DFT results

B2Cr5Ge [I4/mcm] was studied in MS-B86bl, where its density of states within about 0.4 eV of the Fermi level equals 0.955 states/eV per atom.
Within r2SCAN with HSE06 band edges, S on N's site in P4ON6 [Pnnm] (site 8h at 0.18 0.88 0.3) (remark: further charges may be stable) is found to have a transition level above valence band (+1/-1) of 3.24 eV and a transition level below conduction band (+1/-1) of 2.78 eV.
Al3Dy2Fe14 [R-3m] was studied in r2SCAN, where its nearest neighbours (Fe–Fe) equals 2.39 Å, its nearest neighbours (Fe–Al) equals 2.47 Å and its nearest neighbours (Dy–Fe) equals 3.02 Å.
MnSSeZn [R3m] was studied in r2SCAN, where its hole mass (in the ab plane) equals 0.62 m_e and its hole mass (along c) equals 5.4 m_e.
Au3Ge4 [C2/m] was studied in r2SCAN, where its volume equals 20.0 Å³/atom.
C28H16Cd2N4O8 [P-1] was studied in r2SCAN+rVV10, where its elastic constant (C24) equals -22.8 GPa, its elastic constant (C25) equals 9.6 GPa, its elastic constant (C26) equals -24.7 GPa, its elastic constant (C34) equals -6.8 GPa, its elastic constant (C35) equals -0.1 GPa and its elastic constant (C36) equals -5.5 GPa.
Within r2SCAN, Al3ReTm2 [P63/mmc] (remark: 4f moments left out) is found to have a net moment of 0.00 μB/atom.
GeIn2Li2S6 [Cc] was studied in r2SCAN, where its largest shear thickness coupling k2 equals 2.8 %, its largest clamped film e31f equals 0.24 C/m² and its largest harvesting figure equals 0.75 GPa.
C2Ge3Hg [P3m1] (on the lattice of PbGe3C2) was studied in HSE06 (remark: doubtful), where its density of states within about 0.2 eV of the Fermi level equals 0.296 states/eV per atom.
Hole carriers in Br3CsYb [Pm-3m] was studied in r2SCAN + spin-orbit coupling (remark: The undoped crystal's own electrons and holes change the coefficient by 10 μV/K or more up to 10¹⁸ per cm³ at 300 K, up to 10²⁰ at 600 K and up to 10²¹ at 900 K, and the second set's often at heavier doping and lower temperature too. Those values, of which some even have their sign reversed, hang on the gap, and on giving electrons and holes the same relaxation time. r2SCAN usually makes a gap too narrow. HSE06 gives these bands a gap of 2.36 eV; The holes are so heavy that they may hop rather than move in bands, which the calculation assumes), where its Seebeck coefficient at 900 K (doping 1e+18 per cm³) equals -254 μV/K, its Seebeck coefficient at 900 K (doping 1e+19 per cm³) equals -261 μV/K, its Seebeck coefficient at 900 K (doping 1e+20 per cm³) equals -306 μV/K and its Seebeck coefficient at 900 K (doping 1e+21 per cm³) equals 4 μV/K.
Al3IrSc4 [Pmmm] was studied in r2SCAN, where its interband ε2 (3 eV) equals 13 and its interband ε2 (5 eV) equals 8.5.
Within BLYP, Nb substituting for Ta (site 2 of 3) in Li2Ta3N5 [C2/m] (5.56% Nb) is found to have a density of states within about 0.4 eV of the Fermi level of 0.143 states/eV per atom.
ThCu4Si3 [P4/mmm] was studied in r2SCAN, where its mean Bader charge (Th) equals 1.77 e, its mean Bader charge (Cu) equals -0.17 e and its mean Bader charge (Si) equals -0.36 e.
LiN3·H2O [P63/mcm] was studied in r2SCAN, where its energy of formation equals -0.54 eV/atom.
PbTeO3 [P41] was studied in r2SCAN, where its vibrational free energy (50 K) equals 50 meV/atom, its vibrational free energy (100 K) equals 46 meV/atom, its vibrational free energy (200 K) equals 28 meV/atom, its vibrational free energy (298 K) equals 1 meV/atom, its vibrational free energy (600 K) equals -119 meV/atom and its vibrational free energy (1000 K) equals -336 meV/atom.
NaInSeS [I212121] was studied in HSE06, where its theoretical band gap equals 2.67 eV.
Cs2NbRbTe4 [I-42m] was studied in r2SCAN+rVV10, where its energy above hull equals 55 meV/atom, its cohesive energy equals 3.38 eV/atom, its density equals 4.40 g/cm³ and its formation energy with spin-orbit coupling equals -0.976 eV/atom.
Ba2GeAsN [P21/m] was studied in r2SCAN+rVV10, where its elastic constant (C46) equals 4.8 GPa.
YAs3O9 [Cc] was studied in r2SCAN (remark: signs depend on the cell's orientation), where its electrons' part of the Pockels coefficient (r42) equals -0.85 pm/V, its electrons' part of the Pockels coefficient (r23) equals -0.84 pm/V, its electrons' part of the Pockels coefficient (r33) equals 0.33 pm/V, its electrons' part of the Pockels coefficient (r11) equals -0.40 pm/V, its electrons' part of the Pockels coefficient (r13) equals 0.13 pm/V and its electrons' part of the Pockels coefficient (r62) equals 0.18 pm/V.
Lu2Mo3O12 [P-421m] was studied in r2SCAN, where its gap slope with pressure equals 2.9 meV/GPa, its theoretical gap slope with log volume equals -0.21 eV, its theoretical least direct gap slope with log volume equals -0.36 eV and its hydrostatic bulk modulus equals 71.7 GPa.
Experiment gives undoped Ag2S4SiZn (Pc) an optical gap of 3.28 eV (at an unstated temperature, by diffuse reflectance spectroscopy). Within DD-RSH-CAM, the Sb_Si defect in wurtz-kesterite Ag2S4SiZn (1 in 4) (remark: doubtful) is found to have a theoretical widest gap near the Fermi level of 1.159 eV.
Al4Ga5 [I4/mmm] was studied in r2SCAN, where its interband ε2 (3 eV) equals 4.6 and its interband ε2 (5 eV) equals 0.88.
Within r2SCAN, InS5TaTl2 [P-1] is found to have a density of 5.75 g/cm³, an energy above competing phases of 24 meV/atom and a cohesive energy of 4.08 eV/atom.
AgRh2Y6 [Immm] was studied in r2SCAN, where its plasma frequency equals 1.36 eV, its rms Fermi velocity equals 1.39 ×10⁵ m/s, its resistivity times mean free path equals 40.6 ×10⁻¹⁶ Ω m², its lowest plasma frequency equals 1.23 eV, its highest plasma frequency equals 1.50 eV and its resistivity times mean free path along best axis equals 34.6 ×10⁻¹⁶ Ω m².